At the r2SCAN level, KCrSe2 (R-3m) shows a site-projected magnetic moment of Cr of 3.01 μB and a site-projected magnetic moment of Se of -0.11 μB. As measured, unstrained OZr3 (R-3c) has a volume of 17.83 Å³/atom (diffraction). According to PBEsol, OZr3 (R-3c, #167) (+0.75% [11-20] uniaxial strain) has a V/N of 17 Å³/atom. At the r2SCAN level, OSY (Cmce, #64) shows an rms displacement of S along the a axis at 298 K of 0.090 angstrom, an rms displacement u_rms of S along [010] at T = 298 K of 0.095 angstrom and a u_rms,∥c(S, 298 K) of 0.095 angstrom. According to r2SCAN+U, BaFeLaO6Ti (F-43m, #216) has an E_form of -3.1 eV per atom. At the r2SCAN level, InPd2SbZr2 (I-42d, #122) (evaluated at temperature T = 300 K) shows an upper cut-off frequency enclosing 50% of the integrated spectral thermal conductivity κ(ω) for 100 nm grains of 81 cm^-1 and an upper cut-off frequency enclosing 90% of the integrated spectral thermal conductivity κ(ω) for 100 nm grains of 159 cm^-1. At the r2SCAN level, MnTa4 (I4/m, #87) shows a single-crystal elastic constant C11 of 300 GPa, a single-crystal elastic constant C12 of 174 GPa, a single-crystal elastic constant C13 of 170 GPa, a single-crystal elastic constant C33 of 329 GPa, a single-crystal elastic constant C44 of 69.0 GPa and a single-crystal elastic constant C66 of 69.1 GPa. At the HSE06+D3 level, PtS6SnTi (R3, #146) (+2% equibiaxial strain in (0001)) shows a theoretical bandgap energy of 1.3 eV. At the r2SCAN+rVV10 level, Cu2O5Ru (P4mm, #99) shows a net magnetic moment μ of 0.0 μB per atom. According to r2SCAN+SOC, BiK2LaTe4 (P2/m, #10) has a valence-band spin splitting of 0.00 meV, an α (VB spin splitting) of 0.00 eV Å, a conduction-band spin splitting Δc of 0.00 meV and a spin-splitting coefficient αCB of 0.00 eV Å. At the HSE06 level, Cl10Cr3K4 (I4/mmm, #139) shows a magnitude of the largest Cr magnetic moment within atomic spheres of 3.60 μB. At the r2SCAN+rVV10 level, Cs2I6Pa (Fm-3m, #225) shows a ΔE_hull of 0.0 meV per atom, an atomisation energy per atom of 3.42 eV per atom, a density of 5.00 g/cc and an energy of formation including the spin-orbit interaction of -1.502 eV per atom. At the rVV10 level, F3OPd (C2/m, #12) shows a N(E) within ~0.2 eV of EF of 0.883 states/eV per atom. Experimentally, unstrained Ge2Sc (Cmcm) has a band gap of 0 eV (a metal, no gap). According to HSE12s, Ge2Sc (Cmcm, #63) (+2% (001) biaxial strain, out-of-plane dimension fixed) has a theoretical bandgap energy of 0.0 eV. According to PBEsol+DMFT at 600 K with a fixed double counting, paramagnetic, B2 AlRh has a DMFT bandgap Eg in the PM phase of 0.0 eV, a m*/m_DFT from DMFT of 1.10, a γ per formula unit (DMFT) of 1.2 mJ/(mol K²), a maximum DMFT instantaneous local moment √⟨m_z²⟩ of 1.12 μB and a DMFT long-time local moment along one axis in the paramagnetic state, maximum over sites of 0.00 μB. At the r2SCAN level, AgMgSe4Sn2 (P2/m, #10) shows a spectral width of the hyperbolic regime of 0.00 eV and an average interband ε₂ between 800 and 2500 nm of 7.0. According to r2SCAN+rVV10, C10H7CuN7O (P-1, #2) has a ΔE_hull of 313 meV per atom, an atomisation energy per atom of 5.09 eV per atom and a density of 1.85 g/cc. According to HSE06, Ba2F2OSe2Ta2 (I4/mmm, #139) (in the Ba2V2Se2OF2 lattice) has a theoretical bandgap energy of 0.0 eV. At the r2SCAN with HSE06 band edges level, the Te vacancy (V_Te) in OsTe2 (Pnnm, #58) (optimal growth conditions for forming the defect) (remark: further charges may be stable) shows a defect formation enthalpy with the Fermi energy at midgap of 4.12 eV. At the r2SCAN+rVV10 level, GaNaSeTe (Cc, #9) shows an E_form of -0.8 eV per atom. According to r2SCAN+rVV10, Cl2Na5S4Ta (Amm2, #38) has an E_form of -1.6 eV per atom. According to r2SCAN, a substitutional P impurity at the Se site (P_Se) in ordered Mg0.25Zn0.75Se (P-43m, #215) (substitution level 1/16) has a theoretical largest eigenvalue gap in the neighborhood of the Fermi level of 1.998 eV and a theoretical electronic gap between occupied and empty levels of 0.000 eV. At the HSE06+SOC level, n-type conduction in monoclinic BaBiO3 (C2/m, #12) shows a 300 K Seebeck coefficient when doped to 1e+18 carriers per cubic centimeter of -351 uV/K, a 300 K Seebeck coefficient when doped to 1e+19 carriers per cubic centimeter of -177 uV/K and a 300 K Seebeck coefficient when doped to 1e+20 carriers per cubic centimeter of -67 uV/K. According to r2SCAN+rVV10, BrF4Ge2 (C2, #5) has a minimum Ge–F interatomic distance of 1.77 angstrom and a minimum Ge–Br interatomic distance of 2.51 angstrom. According to HSE06, a substitutional As impurity at the N site (As_N) in wurtzite AlN (remark: As_N can rearrange into a lower defect; shallow levels aren't counted) has a q_max (most positive stable charge) of 3 e and a minimum stable charge of 0 e.